Computed values

Within r2SCAN+U, orthorhombic Pr2NiO4 (Cmce, orthorhombic) is found to have an E_form of -2.94 eV/atom.

Within r2SCAN, Hf2ZrCr2N5 (R-3m, rhombohedral) is found to have an electronic density of states near the Fermi level (within about 0.4 eV) of 0.256 states/eV per atom, a degree of spin polarisation around EF of -14.43 % and a largest local spin magnetic moment μ_spin of 2.599 Bohr magnetons.

Cu3Sn(100) on zirconium disulfide (0001) was studied in r2SCAN+rVV10 with HSE06 band edges (remark: this method failed a lab check: a barrier's change between two metals on one substrate), where its Schottky barrier to the conduction band equals 0.21 eV and its Schottky barrier to the valence band equals 1.46 eV.

When AgGaS2 (I-42d) is measured, the volume is 21.15 Å³/atom (diffraction). Within r2SCAN, AgGaS2 (P4_2/mbc, tetragonal) is found to have a V/N of 20.6 Å^3/atom.

Within r2SCAN, ordered K0.5Na0.5O2 (P2/c, monoclinic) is found to have a principal component of the electric field gradient at the potassium site of -1.56 ×10²¹ V/m², a (Vxx − Vyy)/Vzz at the K site of 0.01, a K quadrupolar coupling constant CQ (absolute value) of 2.27 MHz, a highest-frequency K NQR line of 1.14 MHz, a principal component of the electric field gradient at the sodium site of 0.58 ×10²¹ V/m² and a (Vxx − Vyy)/Vzz at the Na site of 0.39.

Within r2SCAN+rVV10, AgS2Cl (C2/m, monoclinic) is found to have a principal component of the electric field gradient at the chlorine site of 8.26 ×10²¹ V/m², a (Vxx − Vyy)/Vzz at the Cl site of 0.47, a Cl quadrupolar coupling constant CQ (absolute value) of 16.3 MHz and a highest-frequency Cl NQR line of 8.45 MHz.

Within r2SCAN+rVV10, Rb2CrSe3 (Cmcm, orthorhombic) is found to have a DOS at the Fermi level of 0.39 per eV per atom.

Within r2SCAN + SOC, conduction electrons in half-Heusler ScNiBi (remark: The undoped crystal's own electrons and holes change the coefficient by 10 μV/K or more up to 10¹⁹ per cm³ at 300 K, up to 10²⁰ at 600 K and up to 10²⁰ at 900 K, and the second set's often at heavier doping and lower temperature too. Those values, of which some even have their sign reversed, hang on the gap, and on giving electrons and holes the same relaxation time. HSE06 gives these bands a gap of 0.18 eV) is found to have a Seebeck coefficient α for a doping density of 1e+18/cm³ at 600 K of 1 μV K⁻¹, a Seebeck coefficient α for a doping density of 1e+19/cm³ at 600 K of -71 μV K⁻¹, a Seebeck coefficient α for a doping density of 1e+20/cm³ at 600 K of -269 μV K⁻¹ and a Seebeck coefficient α for a doping density of 1e+21/cm³ at 600 K of -120 μV K⁻¹.

RuTaO4 (C2/m, monoclinic) was studied in r2SCAN, where its E_form equals -2.14 eV/atom.

Within LDA, La2NiP2 (I4/mmm, tetragonal) ((100) in-plane biaxial strain of +3%) is found to have a lowest optical phonon frequency at Γ (imaginary shown as negative) of 60.23 1/cm.

Within r2SCAN shifted to the HSE06 gap + SOC, PbMgBr4 (P2/m, monoclinic) is found to have a refractive index in the long-wavelength limit of 2.08, a high-frequency dielectric constant ε∞ of 4.33, a refractive index at 589 nm of 2.18, a static electronic birefringence of 0.153, a birefringence at a wavelength of 589 nm of 0.180 and an Abbe number of 15.

LaTa3O9 (C2/m, monoclinic) was studied in r2SCAN, where its NN Ta–O separation equals 1.89 Å and its NN La–O separation equals 2.61 Å.

Within PBEsol+U, Rb2MgMnF6 (P4/mmm) (+1.5% biaxial strain in the (001) plane) (remark: not the ground state) is found to have a largest local spin magnetic moment μ_spin of 4.688 Bohr magnetons.

Within RPA@r2SCAN, Y2CS (R-3m) is found to have an E_form of -1.62 eV/atom.

Within r2SCAN, Sr2Pt3In5 (Cmc2_1, orthorhombic) is found to have an unscreened plasma frequency of 3.40 eV, a Fermi velocity vF (rms) of 4.49 ×10⁵ m/s, a product of resistivity and mean free path of 20.5 ×10⁻¹⁶ Ω m², a lowest plasma frequency ωp of 2.26 eV, a max. plasma freq. of 4.31 eV and a best-axis ρλ of 13.1 ×10⁻¹⁶ Ω m².

Within r2SCAN, Co2N (Pnnm, orthorhombic) ((001) in-plane biaxial strain of +2.4%) is found to have an electronic density of states near the Fermi level (within about 0.2 eV) of 0.811 states/eV per atom, a strain energy per atom of 12.75 meV atom⁻¹ and a mean in-plane stress (negative in compression) of 9.215 GPa.